DFT results

La2MgMnO6 (P21/c) | r2SCAN (remark: with a line 81% as strong at 576 cm⁻¹) | position of the strongest IR band 379 1/cm
hexagonal WC | r2SCAN | density of electronic states g(E) within roughly 0.2 eV on either side of the Fermi level 0.131 states/eV per atom | G_Hill 295.4 GPa | aggregate Young's modulus Y (VRH) 712.5 GPa | C11 735.2 GPa | C12 241.3 GPa | C13 176.5 GPa [measured: shear modulus 304 GPa (polycrystal, ultrasonic velocities to 14 GPa), Young's modulus 696 GPa (simple hexagonal), C11 720 GPa (single crystal), C12 254 GPa (single crystal, ultrasonic pulse-echo), C13 267 GPa (single crystal)]
CaSn0.75Rh0.25O3 (Pnma), random alloy | r2SCAN | mixing enthalpy 18.8 meV/atom | regular-solution interaction parameter 0.501 eV per shared site | net spin moment ms 0.05 Bohr magnetons per atom | D_calc 5.56 g cm⁻³ | volume in excess of the Vegard's law prediction 0.2 %
Sr2CuGe2Si (Fmmm) | r2SCAN | bulk modulus K 61 GPa
NaDyS2 (R-3m), holes | r²SCAN + SOC | peak relaxation-time-normalized power factor at room temperature 14 ×10¹⁰ W/(m K² s) | peak relaxation-time-normalized power factor at 600 K 39 ×10¹⁰ W/(m K² s) | peak relaxation-time-normalized power factor at 900 K 60 ×10¹⁰ W/(m K² s)
MoPt2GeSi2 (Pmc21) | r2SCAN | mean interband ε″ (800–2500 nm) 11
SrZr4(AsO4)6 (R-3), N on O's site, site 18f at 0.01 0.18 0.09 | r²SCAN with HSE06 band edges | full width at half maximum of the emission band at room temperature for electron capture at charge 0 0.78 eV
LiNO3 (R-3c), holes | r²SCAN + SOC | thermopower S with 1e+18 carriers/cm³ at room temperature 853 μV/K | thermopower S with 1e+19 carriers/cm³ at room temperature 655 μV/K | thermopower S with 1e+20 carriers/cm³ at room temperature 457 μV/K | thermopower S with 1e+21 carriers/cm³ at room temperature 258 μV/K
Cu2SnTe3 (121)/Nb2O5 (100) junction | r²SCAN+rVV10 | shortest distance across the interface 2.12 angstrom | interface dipole barrier -0.08 eV
ReClF3 (P-1) | r²SCAN+rVV10 | electron DOS effective mass 15 m_e | conduction-band effective DOS at room temperature 1.5e+21 cm⁻³ | energy difference between the first and second conduction bands 0.55 eV | effective hole mass 22 m_e | density-of-states mass md* for holes 18 m_e | hole effective density of states (Nv) at room temperature 1.9e+21 cm⁻³
Mg4Pd3Cd (R-3m) | PET-OMat-S (machine-learned potential) | bulk modulus K 79 GPa
Zn2GeSiAs4 (I-4) | r2SCAN | C16 0.4 GPa